Simulation summary

1. ScZnKS3 [Cmcm, No. 63]: HSE06 calculated VBM–CBM gap 3.2 eV
2. tetragonal zircon bismuth vanadium tetraoxide [I41/amd, No. 141]: r2SCAN mean atomic volume 14 Å^3/atom [experiment: volume = 14.63 Å³/atom (diffraction)]
3. YAlGe [Cmcm]: r2SCAN electron-phonon resistivity at 300 K 18 micro-ohm cm
4. CaIr4P3 [P4/mmm]: r2SCAN ε1 at 633 nm 7.2, imaginary permittivity ε″ at 633 nm 21
5. NiRbPO4 [R-3, No. 148]: r2SCAN+U shifted to the HSE06 gap photon energy at which the direct absorption coefficient reaches 1 μm⁻¹ 5.39 eV, calculated absorption onset relative to the band gap 0.00 eV, photon energy at which the direct absorption coefficient reaches 10 μm⁻¹ 5.74 eV, α_dir(589 nm) 0.00 per μm, ideal solar cell efficiency η (thickness L = 0.5 μm, direct absorption) 0.0 %
6. TiCs2I4F2 [C2/m, No. 12]: r2SCAN+rVV10 formation energy from the elements -2.0 eV per atom
7. 12R-FeLiRb2F6 [R-3m, No. 166]: r2SCAN+U minimum Fe–F interatomic distance 1.93 Å, minimum Li–F interatomic distance 2.00 Å, minimum Rb–F interatomic distance 2.85 Å
8. Zr4Ga3 [P6/mmm]: r2SCAN ε2^inter(0.5 eV) 37, ε2^inter(0.75 eV) 41, ε2^inter(1 eV) 51, ε2^inter(1.25 eV) 33, ε2^inter(1.5 eV) 27, ε2^inter(2 eV) 24
9. GaV2C [R3m, No. 160]: r2SCAN absorption cross section per unit volume of a small sphere in water from 400 to 700 nm 11 μm²/μm³, absorption cross section per unit volume of a small sphere in water from 700 to 1350 nm 5.2 μm²/μm³
10. stannic fluoride [P21/c, No. 14]: r2SCAN+rVV10 CB effective mass mn* within the layers 0.62 m₀, electron DOS effective mass 0.63 m₀, 300 K effective density of conduction-band states NC 1.2e+19 cm⁻³, energy of the next conduction band above the lowest one 3.73 eV, hole effective mass mp* 8.7 m₀, in-plane hole effective mass m*h,∥ 9.1 m₀
11. SnPdTi [F-43m, No. 216], using the HfPdSn cell parameters: r2SCAN (remark: without LO-TO splitting) maximum zone-center phonon frequency (no LO-TO splitting) 187 cm⁻¹
12. Zn3HgCd6S2Te8 [P1]: PBEsol effective mass of electrons 0.06 m₀
13. InCs3Sb2 [Immm, No. 71]: r2SCAN+rVV10 formation energy from the elements -0.6 eV per atom
14. orthorhombic calcium silicon nitride, terbium at the calcium position (Tb(Ca)), Wyckoff position 8c at (0.15, 0.23, 0.19): r2SCAN with HSE06 band edges (remark: further charges may be stable) zero-phonon line for hole capture in charge state 0 3.86 eV, relaxation energy for hole capture in charge state 0 0.64 eV, mean phonon energy ħω for hole capture at q = 0 69 meV, HR factor S, lower limit (h⁺ capture, charge state 0) 9.4, classical activation energy for non-radiative capture of a hole by the defect with charge 0 4.04 eV, Eem (radiative h⁺ capture, initial charge 0) 3.22 eV
15. Ni3Li [Pm-3m, No. 221]: r2SCAN DOS within ~0.4 eV of EF 0.885 states/eV per atom, spin polarization P close to the Fermi level -59.36 %, ω_max(Γ) of the simulation cell 485.6 cm⁻¹, largest atomic spin magnetic moment 0.597 Bohr magnetons
16. Al2FeCr [Fm-3m, No. 225]: r2SCAN shear modulus μ 96 GPa, Young's modulus E 230 GPa
17. Cu2SnCl6 [R3]: r2SCAN+D3(BJ) lowest optical phonon frequency at Γ (imaginary shown as negative) 65.06 cm⁻¹
18. ScMgRhIn3 [Pmma]: r2SCAN ⟨V_Bader⟩(Sc) 13.9 Å³, ⟨V_Bader⟩(Mg) 6.2 Å³, ⟨V_Bader⟩(Rh) 24.0 Å³, ⟨V_Bader⟩(In) 26.6 Å³
19. Sn3Li2Br8 [C2/m, No. 12]: r2SCAN+rVV10 effective mass of electrons 0.57 m₀
20. FeLi3O4 [P2/c, No. 13]: HSE06 calculated minimum vertical gap between the valence and conduction bands 2.73 eV
21. AlIn2NSb2 [F222, No. 22]: HSE06 DOS within ~0.2 eV of EF 0.342 states/eV per atom
22. SnAgPt2 [P4/mmm, No. 123]: r2SCAN Pt 5d projected DOS at the Fermi level (states/eV per Pt atom) 0.25, Ag 4d projected DOS at the Fermi level (states/eV per Ag atom) 0.092, Sn 5s projected DOS at the Fermi level (states/eV per Sn atom) 0.051, Sn 5p projected DOS at the Fermi level (states/eV per Sn atom) 0.43
23. Ba4CuNiTi2O12 [Cm]: HSE06 calculated VBM–CBM gap 1.7 eV
24. Cd2HgSSe2 [Cm, No. 8]: PET-OMat-S+D3(BJ) (machine-learned potential) (remark: without LO-TO splitting) maximum zone-center phonon frequency (no LO-TO splitting) 262 cm⁻¹